Simulation summary

With DFT-r2SCAN, we obtain for NiGaGe (space group R-3m) a distance to the convex hull of 40 meV per atom, a crystal binding energy relative to isolated atoms of 4.05 eV per atom, an electronic DOS g(E_F) of 0.32 per eV per atom, a bare Sommerfeld coefficient of 2.28 mJ/(mol K²) and a calculated density of 7.49 g/cm3.

With r2SCAN+rVV10, we obtain for glassy 51ZnO–30GeO2–19WO3 (mol%) (remark: a learned potential made the glass) a S_vib(300 K) of 2.60 k_B per atom and a zero-point vibrational energy (ZPVE) of 69.9 meV per atom.

With DFT-r2SCAN, we obtain for CaMg3Pd4 (space group P4/mmm) a distance to the convex hull of 44 meV per atom, a crystal binding energy relative to isolated atoms of 3.61 eV per atom, an electronic DOS g(E_F) of 0.33 per eV per atom, a bare Sommerfeld coefficient of 6.24 mJ/(mol K²) and a calculated density of 6.54 g/cm3.

Calculations on delta-Ni2Al3 with r2SCAN+DMFT at 600 K with a fixed double counting yield a share of the density of states projected onto magnetic ions at the poorer gap edge in dynamical mean-field theory (0 if there is no gap or a wide band sets it) of 0.00 % and an electronic heat capacity coefficient by DMFT of 3.10 mJ/(mol K²).

Calculations on Ta2NbIr (space group Fm-3m) with PBEsol+DMFT yield a Sommerfeld coefficient γ of 3.952 mJ/(mol K²).

With DFT-r2SCAN, we obtain for Nb6MoRu (space group Pm-3) a distance to the convex hull of 76 meV per atom, a crystal binding energy relative to isolated atoms of 6.41 eV per atom, an electronic DOS g(E_F) of 0.88 per eV per atom, a bare Sommerfeld coefficient of 16.64 mJ/(mol K²) and a calculated density of 9.04 g/cm3.

Calculations on K2ZnO2 (space group Ibam) with DFT-r2SCAN yield an entropy of lattice vibrations at 50 K of 16.5 J/(mol K), an entropy of lattice vibrations at 100 K of 49.5 J/(mol K), an entropy of lattice vibrations at 200 K of 107.0 J/(mol K), an entropy of lattice vibrations at 298 K of 149.5 J/(mol K), an entropy of lattice vibrations at 600 K of 231.0 J/(mol K) and an entropy of lattice vibrations at 1000 K of 293.5 J/(mol K).

Calculations on Sc2Co2In (space group Immm) with DFT-r2SCAN yield a distance to the convex hull of 106 meV per atom, a crystal binding energy relative to isolated atoms of 4.27 eV per atom, an electronic DOS g(E_F) of 0.64 per eV per atom, a bare Sommerfeld coefficient of 7.60 mJ/(mol K²) and a calculated density of 6.26 g/cm3.

With DFT-r2SCAN, we obtain for ScPdGe (space group P-62m) a superconducting energy gap of 0.40 meV, a spread in the pairing gap Δ of 31 %, a London magnetic penetration depth of 67 nm, a coherence length in the superconducting state of 120 nm, an electronic heat capacity coefficient renormalised by electron-phonon coupling of 7.4 mJ/(K² mol of formula units) and a DOS at E_F summed over both spin channels of 0.65 per eV per atom. When it is measured, the Sommerfeld coefficient is 6.39 mJ/(mol K²) (from 1 to 5 K, from the heat capacity, on a polycrystal).

Calculations on Ni8CuAg (space group P4/m) (in the Pt8CuAg lattice) with PBEsol+DMFT yield a Sommerfeld coefficient γ of 486.3 mJ/(mol K²).

Calculations on La4AsS3 (space group I4/mmm) with r2SCAN+rVV10 yield a distance to the convex hull of 3 meV per atom, a crystal binding energy relative to isolated atoms of 5.97 eV per atom, an electronic DOS g(E_F) of 0.49 per eV per atom, a bare Sommerfeld coefficient of 9.12 mJ/(mol K²) and a calculated density of 5.74 g/cm3.

Calculations on HgBeTe2 (space group Pmc2_1) with r2SCAN+rVV10 yield an entropy of lattice vibrations at 50 K of 34.0 J/(mol K), an entropy of lattice vibrations at 100 K of 72.0 J/(mol K), an entropy of lattice vibrations at 200 K of 124.0 J/(mol K), an entropy of lattice vibrations at 298 K of 159.2 J/(mol K), an entropy of lattice vibrations at 600 K of 225.6 J/(mol K) and an entropy of lattice vibrations at 1000 K of 275.6 J/(mol K).

Calculations on hP12-WB2 (space group P63/mmc) with DFT-r2SCAN yield an entropy of lattice vibrations at 50 K of 1.8 J/(mol K), an entropy of lattice vibrations at 100 K of 9.6 J/(mol K), an entropy of lattice vibrations at 200 K of 27.0 J/(mol K), an entropy of lattice vibrations at 298 K of 43.5 J/(mol K), an entropy of lattice vibrations at 600 K of 84.0 J/(mol K) and an entropy of lattice vibrations at 1000 K of 119.1 J/(mol K).

With DFT-r2SCAN, we obtain for VNi9Sb2 (space group P4/mmm) a distance to the convex hull of 41 meV per atom, a crystal binding energy relative to isolated atoms of 4.42 eV per atom, an electronic DOS g(E_F) of 0.59 per eV per atom, a bare Sommerfeld coefficient of 16.6 mJ/(mol K²), a calculated density of 9.46 g/cm3 and a DFT+SOC formation energy of -0.117 eV per atom.

With DFT-r2SCAN, we obtain for NbNi6Ga (space group P4/mmm) a distance to the convex hull of 0.0 meV per atom, a crystal binding energy relative to isolated atoms of 4.95 eV per atom, an electronic DOS g(E_F) of 0.18 per eV per atom, a bare Sommerfeld coefficient of 3.36 mJ/(mol K²) and a calculated density of 9.27 g/cm3.

With DFT-r2SCAN, we obtain for Sc8CAs3Te4 (space group R-3m) a distance to the convex hull of 48 meV per atom, a crystal binding energy relative to isolated atoms of 4.96 eV per atom, an electronic DOS g(E_F) of 0.45 per eV per atom, a bare Sommerfeld coefficient of 16.8 mJ/(mol K²), a calculated density of 5.26 g/cm3 and a DFT+SOC formation energy of -1.365 eV per atom.

Calculations on SrBi3 (space group Pm-3m) with r2SCAN+rVV10 yield an entropy of lattice vibrations at 50 K of 66.0 J/(mol K), an entropy of lattice vibrations at 100 K of 124.8 J/(mol K), an entropy of lattice vibrations at 200 K of 191.2 J/(mol K), an entropy of lattice vibrations at 298 K of 230.4 J/(mol K), an entropy of lattice vibrations at 600 K of 299.6 J/(mol K) and an entropy of lattice vibrations at 1000 K of 350.8 J/(mol K).

With r2SCAN+rVV10, we obtain for BiMnSe3 (space group P2_1/m) an isochoric molar heat capacity at 50 K of 57.5 J/(mol K), an isochoric molar heat capacity at 100 K of 96.0 J/(mol K), an isochoric molar heat capacity at 200 K of 116.0 J/(mol K), an isochoric molar heat capacity at 298 K of 120.5 J/(mol K), an isochoric molar heat capacity at 600 K of 123.5 J/(mol K) and an isochoric molar heat capacity at 1000 K of 124.5 J/(mol K).

Calculations on TiAl3-type VPt3 with DFT-r2SCAN yield an isochoric molar heat capacity at 50 K of 34.4 J/(mol K), an isochoric molar heat capacity at 100 K of 70.8 J/(mol K), an isochoric molar heat capacity at 200 K of 90.8 J/(mol K), an isochoric molar heat capacity at 298 K of 95.6 J/(mol K), an isochoric molar heat capacity at 600 K of 98.8 J/(mol K) and an isochoric molar heat capacity at 1000 K of 99.2 J/(mol K).

Calculations on Ba2Hf2Ge3O12 (space group P2_12_12_1) with r2SCAN, harmonic yield a first phonon band gap edge ratio from r2SCAN (upper/lower, 1 when there is no gap) of 1.36, a zero-point vibrational energy (ZPVE) from the r2SCAN meta-GGA of 65.8 meV per atom and a phonon entropy at 298 K calculated with r2SCAN of 433 J/(mol K).

Calculations on ScTa5C5 (space group C2/m) with DFT-r2SCAN yield a distance to the convex hull of 28 meV per atom, a crystal binding energy relative to isolated atoms of 8.19 eV per atom, an electronic DOS g(E_F) of 0.27 per eV per atom, a bare Sommerfeld coefficient of 7.0 mJ/(mol K²), a calculated density of 12.64 g/cm3 and a DFT+SOC formation energy of -0.751 eV per atom.

With r2SCAN+U, we obtain for BaGd2Mn2O7 (space group P42/mnm) a distance to the convex hull of 3 meV per atom, an electronic DOS g(E_F) of 0.09 per eV per atom, a bare Sommerfeld coefficient of 2.5 mJ/(mol K²) and a calculated density of 7.25 g/cm3.

With r2SCAN+rVV10, harmonic, we obtain for Ag2GeS3 (space group Cmc2_1) a highest lattice vibrational frequency from the r2SCAN meta-GGA of 447 1/cm, a phonon entropy at 298 K calculated with r2SCAN of 229.2 J/(mol K), a softest unstable phonon frequency calculated with the r2SCAN functional (negative, or 0 if there is none) of 0 1/cm, an Ag phonon band center from r2SCAN of 66 1/cm and a mean force constant of Ag (r2SCAN) of 47 N/m. Experimentally, it has a standard entropy of 239.1 J/(mol K) (298 K, EMF).

With r2SCAN+rVV10, we obtain for CuIn2Se3S (space group P1) a distance to the convex hull of 70 meV per atom, a crystal binding energy relative to isolated atoms of 3.45 eV per atom, an electronic DOS g(E_F) of 0.73 per eV per atom, a bare Sommerfeld coefficient of 12.04 mJ/(mol K²) and a calculated density of 5.34 g/cm3.